| Crystal | expt. | Method | V/N [Å^3/atom] |
|---|---|---|---|
| γ-MnSe | volume 24.70 Å³/atom (diffraction) | DFT-HSE06 | 25.9 |